First-principles data

formula	symmetry	case	theory	remark	result	measured
LaCo2Zn9	I41/amd	-	DFT (r2SCAN)	-	states at the Fermi level 0.44 per eV per atom	-
LaMnGe2	P21/m	-	DFT (r2SCAN)	-	resistivity times mean free path along worst axis 36.8 ×10⁻¹⁶ Ω m²	-
Y3PrS6	P21/m	(001) slab, S-terminated, with YS beneath, from the bulk band edges	DFT (r2SCAN)	4f levels left out	surface ionization energy 5.20 eV	-
Nb2Pt5Al	Pmmm	-	DFT (r2SCAN)	-	energy of formation -0.58 eV per atom	-
Mn2RuC6N6	P-31m	neutral Mn vacancy, 30-atom cell	DFT (r2SCAN)	-	mean outward shift of the defect site's first shell of neighbours 0.325 Å; largest shift of a host atom 0.458 Å	-
Th3Bi2N2	C2/m	-	hybrid DFT (HSE06)	-	theoretical band gap with spin-orbit coupling 0.00 eV	-
AlGa2Pd4Ca	R-3m	-	DFT (r2SCAN)	-	unscreened plasma energy of free electrons 6.01 eV; least unscreened plasma energy over polarisations 4.95 eV; lowest plasmon 12.64 eV; plasmonic quality −ε1/ε2 at 633 nm 0.81; sunlight absorbed by an opaque piece 30 %; daylight through a 10 nm film 42 %	-
AgCa2I5	C2/m	(001) slab	DFT (r2SCAN)	-	surface energy 0.02 J/m²	-
cubic calcium metasilicate perovskite	Pm-3m	+4.5% biaxial strain in (110), no Poisson relaxation	DFT-PBEsol	-	lowest optical phonon at the zone centre (negative if imaginary) 121.0 cm⁻¹; mean electronic relative permittivity 3.954; long-wavelength refractive index (mean over directions) 1.988	unstrained CaSiO3 (β, wollastonite, P-1): refractive index = 1.61
TaNb5W4	P4/mmm	-	DFT (r2SCAN)	-	reflectance (450 nm) 53 %; reflectance (550 nm) 55 %; reflectance (633 nm) 58 %; reflectance (650 nm) 58 %	-
AlMo3NbTi	Amm2	-	BEEF-vdW	-	theoretical band gap 0.00 eV	-
LuGa	Cmcm	-	DFT (r2SCAN)	-	bulk modulus 79 GPa	-
Ni9Ti2Hf	P4/mmm	-	DFT (r2SCAN)	-	interband ε2 (0.5 eV) 5.9; interband ε2 (0.75 eV) 6.9; interband ε2 (1 eV) 19; interband ε2 (1.25 eV) 38; interband ε2 (1.5 eV) 48; interband ε2 (2 eV) 52	-
Ga2Zn4Y3	C2/m	-	DFT (r2SCAN)	-	energy of formation -0.58 eV per atom	-
ZrGeO4	Cm	-	DFT (r2SCAN)	-	volume 13.0 Å³ per atom	ZrGeO4 (I41/a): volume = 10.41 Å³/atom (diffraction)
Mg3PdAg2	P-3m1	-	DFT (r2SCAN)	-	states at the Fermi level 0.32 per eV per atom	-